DFT results

Compound, Symmetry, Case, Theory, Remark, Computed bandgap [eV], experimental value
TiNbO4, I41md, -, GW (G0W0@HSE06), -, 1.48, -
Ni3O4, Cmmm, -, r2SCAN+U+rVV10, -, 1.16, -
Ta4C3, R3m, -, r²SCAN, -, 0.00, -
Sc3AgN, C2/c, -, HSE06, -, 0.00, -
trigonal Se, P3121, "+1.5% uniaxial strain along [1-100], other dimensions held", r2SCAN+D3(BJ), doubtful: it relaxed to a cell whose proportions differ from the given one's by over 8%, 1.15, unstrained Se (P3121): band gap 1.79 eV
CuNiP, F-43m, -, HSE06, -, 0.00, -
Ba3Lu4O9, R3, -, PBEsol, -, 3.43, "band gap 5.64 eV (powder, diffuse reflectance)"
Cu2HgGeSeTe3, Cm, -, HSE06, doubtful, 0.25, -
C13H11N, P21, -, HSE06, -, 3.87, -
Ca2Ir3As4, P4mm, -1.5% uniaxial strain parallel to [001], PBEsol, -, 0.00, -
Cs2MgP2O6, R-3m, -, HSE06, -, 6.46, -
RhPt5Pd4 (110) surface, P4/mmm, t_film = 3.9 Å, HSE06, -, 0.00, -
PbSrPBr, R3m, constrained to the BaSrPBr lattice, rev-vdW-DF2, -, 1.21, -
Cs2Hg2UCl6, C2/m, -, HSE06, -, 2.96, -
Ag2InSe3, Fdd2, -, HSE06, -, 0.00, -
K2SrZn2Se3S, P-1, -, HSE06, -, 2.82, -
ordered Hf0.5Ti0.5O2, P21/m, -, mBJ, -, 3.81, "Hf0.5Ti0.5O2 (orthorhombic, Pbcn): optical gap 3.42 eV (film, as deposited, indirect allowed transition, XPS Hf:Ti 0.48:0.52, optical absorption)"
SrZn2(AsO4)2, P21/c, -, r²SCAN, -, 3.76, -
CuFeSe2, P-4m2, -, HSE06, -, 1.30, -
hafnium disulfide (HfS2), P63/mmc, -, r2SCAN+rVV10, -, 1.35, HfS2 (P-3m1): band gap 1.9 eV
Sr2NpHfO6, C2/m, -, r2SCAN+U, -, 2.64, -
In3Sn(PF6)3Cl2, P1, -, HSE06, -, 4.09, -
Sr2Ag2PSb, P-6m2, at 0.5 GPa, HSE06, doubtful, 0.32, -
CuNiO2, P-4m2, superlattice with 2/2 periodicity, HSE06, -, 0.00, "CuNiO2 (phase not stated): band gap 2.4 eV (sol-gel film, grain size 115 nm)"